First-principles data

Formula	Space group	System	Theory	Result	observed
R-Nb2O5	-	+2.4% uniaxial strain along [001], other dimensions held	DFT (PBEsol)	theoretical min. direct gap 2.948 eV	unstrained Nb2O5 (orthorhombic, Pbam): band gap = 3.5 eV
Ba2GaSe4	P21/c	-	optB88-vdW	theoretical smallest direct gap 0.93 eV	band gap = 1.63 eV (UV/vis/NIR diffuse reflectance)
tetradymite-type Bi2Se2Te	-	at 1.5 GPa	r²SCAN+D3(BJ)	lattice parameter along the a axis 4.201 Å; unit-cell parameter c 29.08 Å; ρ_calc 7.886 g/cm³; average nearest-neighbor distance 2.927 Å; shortest Se–neighbor distance in the first coordination shell 2.856 Å; distance from selenium to the furthest atom in its first coordination sphere 2.856 Å	Bi2Se2Te (skippenite, R-3m) at ambient pressure: density = 7.94 g/cm³ (calculated from X-ray cell); Bi2Se2Te (tetradymite-type, R-3m) at ambient pressure: a = 4.183, c = 29.137 Å
ordered Ba0.2Sr0.8O	C2/m, #12	-	DFT (r2SCAN)	distance to the convex hull 17 meV atom⁻¹; cohesive energy of the solid 5.26 eV/atom; ρ_calc 5.24 g/cm³	-